Simulation summary

Task: estimate the r²SCAN result for LaAu4Al8Ge in I4/mmm.
Answer: computed band gap in the presence of spin-orbit coupling 0.00 eV

Q: What does r2SCAN+rVV10 give for CuBiTe2 in Pnma?
A: The energy above hull (E_hull) is 50 meV atom⁻¹, the cohesive energy (E_coh) is 3.06 eV per atom, the density is 7.38 g cm⁻³ and the E_form (SOC) is -0.107 eV per atom.
Experiment gives CuBiTe2 (phase not stated) a formation enthalpy of -61.3 kJ/mol (298 K, EMF).

Task: estimate the PBEsol result for Al2Ru2LaB in P4/mmm.
Answer: density of states N(E) averaged over approximately EF ± 0.4 eV 0.406 states/eV per atom

Task: estimate the r²SCAN result for PtZr3P in Cmcm.
Answer: elastic modulus c11 217 GPa, elastic modulus c12 113 GPa, elastic modulus c13 91.9 GPa, elastic modulus c22 166 GPa, elastic modulus c23 108 GPa and elastic modulus c33 234 GPa

Task: estimate the r2SCAN+rVV10 result for MnCd4Te5 in I-4.
Answer: energy above hull (E_hull) 7 meV atom⁻¹, cohesive energy (E_coh) 2.65 eV per atom, density 5.60 g cm⁻³ and E_form (SOC) -0.511 eV per atom

Q: What does r2SCAN+rVV10 give for SnC6P2H18Cl4 in P21/c?
A: The V/N is 12 Å³ per atom.
When it is measured, the volume is 11.98 Å³/atom (188 K, diffraction).

Task: estimate the r2SCAN+U+rVV10 result for PdMn2O6 in C2/m (at 600 K).
Answer: cubic-to-harmonic force ratio in percent at classical thermal displacements 18, percentage of the inverse lifetime of heat-carrying phonons due to four-phonon collisions 7 and Wigner coherence term as a percentage of total κL 1

Q: What does DD-RSH-CAM give for Mg on Y's site in YScSe3 in C2/m (remark: further charges may be stable)?
A: The acceptor ionization energy (0/-1) is 0.06 eV and the (0/-1) CTL below the CBM is 1.64 eV.

Q: What does WC give for Sn2CaS3 in I4/mmm (remark: doubtful: the gap is so narrow that the bands may be inverted)?
A: The harmonic average of the effective mass of holes over crystal directions is 0.069 m_0.

Task: estimate the r²SCAN result for PtPd3La2Sb4 in P-4m2.
Answer: density 9.24 g cm⁻³

Q: What does r²SCAN give for AlGa2Ir2FeTi3 in Amm2?
A: The mean atoms-in-molecules (AIM) basin volume for Ti is 9.8 Å3, the mean atoms-in-molecules (AIM) basin volume for Fe is 17.3 Å3, the mean atoms-in-molecules (AIM) basin volume for Ir is 23.8 Å3, the mean atoms-in-molecules (AIM) basin volume for Ga is 15.0 Å3 and the mean atoms-in-molecules (AIM) basin volume for Al is 8.0 Å3.

Task: estimate the r²SCAN result for Heusler MnCo2Si in Fm-3m (+2.4% biaxial strain in the (001) plane, other dimensions held).
Answer: density of states N(E) averaged over approximately EF ± 0.2 eV 0.302 states/eV per atom, average Fermi velocity 5.382 10⁵ m/s, spin polarization P close to the Fermi level 93.71 %, maximum spin magnetic moment on a single atom 3.225 μ_B, strain energy 19.54 meV atom⁻¹ and average in-plane stress (tensile positive) 11.27 GPa
When unstrained MnCo2Si (L21, Fm-3m) is measured, the ordered moment is 3.6 μB (for Mn).

Task: estimate the r2SCAN+rVV10 result for Al(HPO4)(H2PO4)·4H2O in P2_1.
Answer: Bader partial charge averaged over Al sites 2.63 e, Bader partial charge averaged over H sites 0.65 e, Bader partial charge averaged over P sites 3.89 e and Bader partial charge averaged over O sites -1.47 e

Q: What does LDA give for Hf2SnPtSe8 in P3m1 (remark: doubtful: it includes the strain energy of another functional's geometry)?
A: The formation energy per atom is -0.9 eV per atom.

Q: What does r2SCAN+U+rVV10 give for manganese dioxide in R-3m?
A: The per-atom electron population of the occupied Mn(3d) states is 4.8, the Mn 3d-band center vs. VBM (occupied states) is -3.84 eV, the per-atom electron population of the occupied O(2p) states is 4.8 and the O 2p-band center vs. VBM (occupied states) is -2.86 eV.

Task: estimate the r²SCAN result for NpP4S12 in I4_1/a.
Answer: vibrational Helmholtz free energy at 50 K 49 meV atom⁻¹, vibrational Helmholtz free energy at 100 K 46 meV atom⁻¹, vibrational Helmholtz free energy at 200 K 30 meV atom⁻¹, vibrational Helmholtz free energy at 298 K 5 meV atom⁻¹, vibrational Helmholtz free energy at 600 K -110 meV atom⁻¹ and vibrational Helmholtz free energy at 1000 K -319 meV atom⁻¹

Q: What does r2SCAN+U give for UCsCl5 in C2/c?
A: The electron density-of-states effective mass is 18 m_0, the NC (300 K) is 1.9e+21 cm⁻³, the gap to the next-higher conduction band in the same spin channel is 0.27 eV, the density of states effective mass of holes is 17 m_0, the Nv at 300 K is 1.8e+21 cm⁻³ and the splitting between the top valence band and the next same-spin band is 0.04 eV.

Q: What does PET-OMat-S (machine-learned potential) give for TlCd2PN4 in Pmn2_1?
A: The V/N is 14 Å³ per atom.

Task: estimate the r²SCAN result for L21 AlPd2Sc.
Answer: orbital-resolved DOS at EF for Sc 3d (eV⁻¹ per Sc atom) 0.61, orbital-resolved DOS at EF for Pd 4d (eV⁻¹ per Pd atom) 0.23 and orbital-resolved DOS at EF for Al 3p (eV⁻¹ per Al atom) 0.51

Q: What does r²SCAN give for In2AuLa5 in Pbam?
A: The shear modulus G is 15 GPa and the tensile modulus is 41 GPa.

Task: estimate the r²SCAN result for Zn2CaAs2 in P-3m1.
Answer: root mean square atomic displacement (Ca, ∥ c, 298 K) 0.100 Å, root-mean-square displacement of calcium perpendicular to the c axis at 298 K 0.098 Å, root mean square atomic displacement (Zn, ∥ c, 298 K) 0.110 Å, root-mean-square displacement of zinc perpendicular to the c axis at 298 K 0.102 Å, root mean square atomic displacement (As, ∥ c, 298 K) 0.089 Å and root-mean-square displacement of arsenic perpendicular to the c axis at 298 K 0.084 Å

Task: estimate the HSE06 result for a H interstitial complexed with a Zn vacancy defect in sphalerite zinc(II) selenide.
Answer: binding energy of the complex (positive if bound) for v_Zn^{-2} + H_i^{+1} -> (v_Zn–H_i)^{-1} 1.88 eV

Q: What does PET-OMat-S (machine-learned potential) give for GaGe2Bi in I-42d (remark: metallic, and in good metals electrons carry most of the heat; the lattice part leaves out scattering by electrons, so may be too high)?
A: The lowest zone-center optical phonon frequency (negative if imaginary) is 47.49 cm-1, the κl,avg (300 K) is 7.237 W/m·K, the 300 K lattice thermal conductivity (LTC) transverse to the c axis is 7.286 W/m·K, the lattice thermal conductivity in the c direction at 300 K is 7.139 W/m·K and the average lattice thermal conductivity of the isotopically pure crystal at 300 K is 7.327 W/m·K.

Q: What does HSE06 give for Mg3FeO4 in Fmmm?
A: The max abs(m) in Fe atomic spheres is 3.44 μ_B.